DFT results

Crystal & Symmetry & System & Method & Remark & ω_max(Γ) [cm-1] & measured \\
\hline
AgAlSiS4 & I-4, no. 82 & - & MACE-MPA-0 (machine-learned potential) & without LO-TO splitting & 488 & - \\
ScAl2CON & R-3m, no. 166 & - & DFT-r2SCAN & without LO-TO splitting & 772 & - \\
Y4AuZn & P4/mmm & - & MACE-MPA-0 (machine-learned potential) & without LO-TO splitting & 132 & - \\
LiPa3O8 & Pm-3m, no. 221 & - & DFT-HSE06 & without LO-TO splitting & 698 & - \\
ordered ZnSe0.125Te0.875 & P3m1, no. 156 & under biaxial strain of -1% in the (10-10) plane & DFT-PBEsol & without LO-TO splitting & 226 & - \\
Au2AgZn & P4/mmm, no. 123 & under 6 GPa & DFT-r2SCAN & without LO-TO splitting & 186 & - \\
InGaScP3 & P6_3mc, no. 186 & - & DFT-r2SCAN & without LO-TO splitting & 389 & - \\
ordered Zr0.5Ti0.5O2 & I4_1/a, no. 88 & - & DFT-r2SCAN & without LO-TO splitting & 778 & Zr0.5Ti0.5O2 (alloy, Pbcn): highest zone-centre phonon = 799 cm⁻¹ (Raman spectroscopy) \\
CaNi2Ga2 & I4/mmm & - & DFT-PBEsol & without LO-TO splitting & 243 & - \\
ScNiAs & F-43m, no. 216 & - & DFT-r2SCAN & without LO-TO splitting & 267 & - \\
ordered In0.5Al0.5N & R3m, no. 160 & under biaxial strain of +0.8% in the (10-10) plane & DFT-PBEsol & without LO-TO splitting & 703 & - \\
ordered HgS0.8Te0.2 & I-4m2, no. 119 & - & DFT-HSE06 & without LO-TO splitting & 264 & - \\
Fe2Sb2O7 & C2/m, no. 12 & - & DFT-PBEsol & not the ground state; without LO-TO splitting & 802 & - \\
MgLiVO4 & Cmcm, no. 63 & - & DFT-r2SCAN & without LO-TO splitting & 919 & - \\
CuCo(PO4)2 & P2_1/m, no. 11 & - & r2SCAN+U & without LO-TO splitting & 1164 & - \\
BeSc2SiN4 & I-42m & - & PET-OMat-S (machine-learned potential) & without LO-TO splitting & 718 & - \\
RbHTeOF4 & C2/c, no. 15 & - & DFT-r2SCAN & without LO-TO splitting & 3392 & - \\
FeCo3Au3 & Cm, no. 8 & - & EAM (force field) & without LO-TO splitting & 233 & - \\
TaNbMo3 & I4mm & - & DFT-PBEsol & without LO-TO splitting & 261 & - \\
Mo4VCo5 & P4/mmm & - & MACE-MPA-0 (machine-learned potential) & without LO-TO splitting & 254 & - \\
Ba3Mg3In2Ga & P-62m & - & DFT-PBEsol & without LO-TO splitting & 213 & - \\
NaLi3B2F10 & C2/m, no. 12 & - & DFT-HSE06 & without LO-TO splitting & 1114 & - \\
AgFeS2 (silver iron disulfide) & I-42d, no. 122 & - & DFT-r2SCAN & without LO-TO splitting & 368 & - \\
Sb2InSn & P4/mmm & - & PET-OMAD-S (machine-learned potential) & without LO-TO splitting & 131 & - \\